DFT results

Compound & Space group & System & lab value & Functional & Remark & Result \\
\hline
monoclinic Ca$_2$ScSbO$_6$ & P2$_1$/c, #14 & - & - & r2SCAN shifted to the HSE06 gap & - & refractive index at 589 nm (perpendicular to the ab plane) 1.92; refractive index at 589 nm (along b) 1.93; refractive index at 589 nm (along a) 1.93 \\
triclinic Ca$_3$Mg$_2$Fe(CO$_3$)$_6$ & P-1, #2 & - & - & r2SCAN+U and HSE06 & - & static dielectric constant 7.7 \\
hexagonal CaYPd$_4$Ga$_2$ & P-6m2, #187 & - & - & DFT (r2SCAN) & - & colour CIELAB (L*) 76; colour CIELAB (a*) 9; colour CIELAB (b*) 9; colour CIELAB (C*) 13 \\
CuMg3O4 & Cmmm & - & - & DFT (r2SCAN) & without LO-TO splitting & highest zone-center phonon 585 cm⁻¹ \\
B2 CoAl & - & - & - & BLYP & - & volume 11.9 Å³ per atom \\
TeO$_2$(110) on top of YF$_3$(101) & - & - & - & r2SCAN+rVV10 with HSE06 band edges & - & valence offset (film less substrate) 3.84 eV; conduction offset (film less substrate) -2.35 eV \\
triclinic PoCl$_6$F$_2$ & P-1, #2 & - & - & r2SCAN+rVV10 shifted to the HSE06 gap & - & theoretical onset above band gap 0.41 eV; onset of direct absorption at 10 per μm 3.45 eV; direct absorption at 589 nm 1.1 per μm; efficiency of an ideal solar cell 0.5 μm thick by direct absorption 15.7 % \\
monoclinic La$_3$BiAsO & P2$_1$/m, #11 & - & - & r2SCAN+rVV10 & - & elastic constant (C44) 26.8 GPa; elastic constant (C55) 23.2 GPa; elastic constant (C66) 55.2 GPa; elastic constant (C15) -0.3 GPa; elastic constant (C25) -3.7 GPa; elastic constant (C35) -2.0 GPa \\
tetragonal Hf$_3$Zn$_2$In & P4/mmm, #123 & +1% uniaxial strain along [001], other dimensions held & - & DFT (PBEsol) & - & lowest optical phonon at the zone centre (negative if imaginary) 61.73 cm⁻¹ \\
triclinic Bi$_4$Ru$_2$O$_{11}$ & P-1, #2 & - & - & DFT (r2SCAN) & - & energy above hull 2 meV/atom; cohesive energy 4.35 eV/atom; density 8.56 g/cm³; formation energy with spin-orbit coupling -1.120 eV/atom \\
Sr2GdRuO6 & C2/m & - & - & DFT (r2SCAN) & - & shear modulus 54.5 GPa; Young's modulus 146 GPa; Poisson ratio 0.33; density 6.30 g/cm³; hydrostatic bulk modulus 145 GPa; universal anisotropy index 1.6 \\
tetragonal Sc$_2$PdCu & P4/mmm, #123 & - & - & hybrid DFT (HSE06) & - & formation energy -0.66 eV per atom \\
hexagonal CaSO$_4$ & P6$_2$22, #180 & at 300 K & CaSO4 (anhydrite, Cmcm): thermal conductivity = 4.76 W/(m K) (polycrystal, 298 K, average over crystal orientations), thermal conductivity = 5.1 W/(m K) & DFT (r2SCAN) & - & lattice thermal conductivity (a) 2.3 W/(m K); lattice thermal conductivity (b) 2.3 W/(m K); lattice thermal conductivity (c) 3.6 W/(m K) \\
CaPbTe2 & P4/mmm & - & - & SG4 & - & volume 32.3 Å³ per atom \\
orthorhombic La$_2$(CN$_2$)NCl & Cmmm, #65 & - & - & G0W0 with spin-orbit coupling & - & theoretical band gap 2.98 eV \\
tetragonal Ti$_2$CN & P4/mmm, #123 & - & - & DFT (r2SCAN) & without LO-TO splitting & highest zone-center phonon 608 cm⁻¹ \\
tetragonal Mg$_3$Ga$_2$Sn & P4/mmm, #123 & - & - & DFT (r2SCAN) & - & wavelength (dip in reflectance) 490 nm; reflectance (dip in reflectance) 67 % \\
trigonal ScCuS$_2$ & P3m1, #156 & - & - & r2SCAN+D3(BJ)-ATM & - & static dielectric constant 17.7 \\
tetragonal Sc$_4$AsS$_3$ (100) surface & I4/mmm, #139 & 5.2 Å film & - & DFT (PBEsol) & - & surface energy 0.62 J/m² \\
MgAg(110)/SrTiO$_3$(110) stack & - & - & - & r2SCAN+rVV10 & - & shortest distance across 1.97 Å; interface dipole 0.27 eV \\
monoclinic Na$_2$SrNpBr$_8$ & P2/m, #10 & - & - & r2SCAN+rVV10 & - & energy above hull 59 meV/atom; cohesive energy 3.57 eV/atom; density 4.18 g/cm³; formation energy with spin-orbit coupling -1.836 eV/atom \\
tetragonal FeNiCu$_2$ & P4mm, #99 & - & - & DFT-LDA & - & magnetic moment 0.68 μB per atom \\
LaLuO$_3$ & Ia-3, #206 & random solid solution & LaLuO3 (Ia-3): band gap = 5.4 eV (film, photoconductivity threshold) & hybrid DFT (HSE06) & - & theoretical band gap 4.96 eV \\
YOF(01-12)/BaNiF$_6$(10-10) stack & - & - & - & r2SCAN+rVV10 & - & work of separation 0.611 J/m²; shortest distance across 2.33 Å; interface dipole -0.128 eV \\
orthorhombic Cs$_2$MnBr$_4$ & Pnma, #62 & - & - & r2SCAN+U+rVV10 & - & distance to the next valence band of its spin 0.00 eV \\
orthorhombic SrTeO$_4$ & Pbcn, #60 & Cl$_{\mathrm{O}}$ defect, site 8d at 0.21 0.33 0.13 & - & r2SCAN with HSE06 band edges & further charges may be stable & zero phonon line (hole capture at charge -1) 2.73 eV; relaxation energy (hole capture at charge -1) 1.22 eV; mean phonon energy (hole capture at charge -1) 45 meV; lower bound on the Huang Rhys factor (hole capture at charge -1) 27.1; classical barrier to nonradiative capture (hole capture at charge -1) 0.47 eV; emission peak if radiative (hole capture at charge -1) 1.51 eV \\
orthorhombic K$_2$SbO$_2$(PO$_4$) & Pnma, #62 & - & - & DFT (r2SCAN) & - & gap slope with pressure 73.6 meV/GPa; theoretical gap slope with log volume -3.03 eV; theoretical least direct gap slope with log volume -3.03 eV; hydrostatic bulk modulus 41.2 GPa \\
rhombohedral Ir$_2$NiAu$_2$ & R-3m, #166 & on the lattice of Ir2Cu2Ni & - & optPBE-vdW & - & density of states within about 0.2 eV of the Fermi level 0.890 states/eV per atom \\
tetragonal MgAg$_5$Ga & P4/mmm, #123 & - & - & DFT (r2SCAN) & - & width of hyperbolic range 0.00 eV; mean interband ε2 from 800 to 2500 nm 24 \\
CuHg2AlSe4 & I-4 & Cu vacancy & - & DD-RSH-CAM & - & transition level above valence band (0/-1) 0.02 eV; transition level below conduction band (0/-1) 1.20 eV \\
a-(Al$_2$O$_3$)$_{0.58}$(Y$_2$O$_3$)$_{0.42}$ & - & - & - & r2SCAN+rVV10 & a learned potential made the glass & density 4.110 g/cm³; Young's modulus 120.849 GPa; mean coordination of the cations 5.271; mean bond length 2.060 Å; formation energy -3.503 eV/atom \\
monoclinic Y$_2$WO$_6$ & P2/c, #13 & CB electrons & - & r2SCAN+SOC & The electrons are so heavy that they may hop rather than move in bands, which the calculation assumes & Seebeck coefficient at 900 K (doping 1e+18 per cm³) -828 μV/K; Seebeck coefficient at 900 K (doping 1e+19 per cm³) -630 μV/K; Seebeck coefficient at 900 K (doping 1e+20 per cm³) -431 μV/K; Seebeck coefficient at 900 K (doping 1e+21 per cm³) -231 μV/K \\